We ran PET-OMat-S (machine-learned potential) on MnHgNa2Cl6 (R3) and found that its E_f is -1.38 eV/atom. We ran r²SCAN on Er4Ba3O9 (R32) and found that its E_f is -3.53 eV/atom. When Zn3Au2IrZr3 (P-62m) is calculated with r²SCAN, the E_f is -0.55 eV/atom. When full-Heusler FeCo2Si is calculated with rev-vdW-DF2, the E_f is -0.33 eV/atom. In experiments on it, the formation enthalpy is -154 kJ/mol, or -0.398 eV/atom (powder, 298 K, high-temperature direct synthesis calorimetry). We ran r²SCAN on TiPrKO4 (P4/nmm) and found that its E_f is -3.22 eV/atom. When Sn3Hf (Cmmm) is calculated with r²SCAN, the E_f is -0.16 eV/atom. We ran r²SCAN on Sc4Mg3S8 (C2/m) and found that its E_f is -1.95 eV/atom. We ran PBEsol on Bi5MnNd3 (P6_3/mcm) and found that its E_f is -0.56 eV/atom. When CaSn2 (R-3m) is calculated with LDA (remark: doubtful: it includes the strain energy of another functional's geometry), the E_f is -0.51 eV/atom. We ran BEEF-vdW on CoRu7 (R-3m) (remark: doubtful) and found that its E_f is 0.40 eV/atom. When ordered In0.5Ga0.5Bi (P3m1) is calculated with PBEsol, the E_f is 0.09 eV/atom. When Mg6Te5Se (C2/m) is calculated with HSE06, the E_f is -1.03 eV/atom. We ran r²SCAN+rVV10 on Bi4InSr (Cmcm) and found that its E_f is -0.26 eV/atom. We ran r²SCAN on TaPdBO6 (P2_1/c) and found that its E_f is -2.00 eV/atom. When RuZr6Se2 (P-62m) is calculated with PET-OMat-S (machine-learned potential), the E_f is -0.69 eV/atom. We ran r²SCAN+rVV10 on Y2Br3 (C2/m) and found that its E_f is -1.76 eV/atom. When InGaAl2Sb4 (Cm) is calculated with r²SCAN, the E_f is -0.24 eV/atom. We ran HSEsol on Ba4In6O13 (Iba2) and found that its E_f is -2.07 eV/atom. When SrSb2S4 (Cc) is calculated with r²SCAN+rVV10, the E_f is -0.90 eV/atom. When AlFeTa (Imma) is calculated with r²SCAN, the E_f is -0.31 eV/atom. When ordered Cu2CdSiTe1.5Se2.5 (Cm) is calculated with LDA (remark: doubtful: it includes the strain energy of another functional's geometry), the E_f is -0.16 eV/atom. We ran optB88-vdW on Ca2P (I4_1/amd) (remark: doubtful: it includes the strain energy of another functional's geometry) and found that its E_f is -0.94 eV/atom. We ran r²SCAN on FeAsP (P2/m) and found that its E_f is -0.24 eV/atom. We ran PET-OMat-S (machine-learned potential) on InAlGa4N4SbP (Cm) and found that its E_f is -0.17 eV/atom. We ran r²SCAN on V3TiO (P4/nmm) and found that its E_f is -1.13 eV/atom. We ran r²SCAN on AlLuZnTe4 (I-4) and found that its E_f is -0.78 eV/atom. When Au2HfAl (Fm-3m) is calculated with LAK, the E_f is -0.39 eV/atom. When Pt2RhSc (P4/mmm) is calculated with TM, the E_f is -0.88 eV/atom. When Ga5MgO8 (F-43m) is calculated with r²SCAN, the E_f is -2.08 eV/atom. We ran r²SCAN on MoY (P4/nmm) and found that its E_f is 0.13 eV/atom. We ran r²SCAN+U+rVV10 on FeHg3O2F6 (R-3m) and found that its E_f is -1.56 eV/atom. We ran r²SCAN+U on PdNi3Ca3O8 (R-3m) and found that its E_f is -1.93 eV/atom.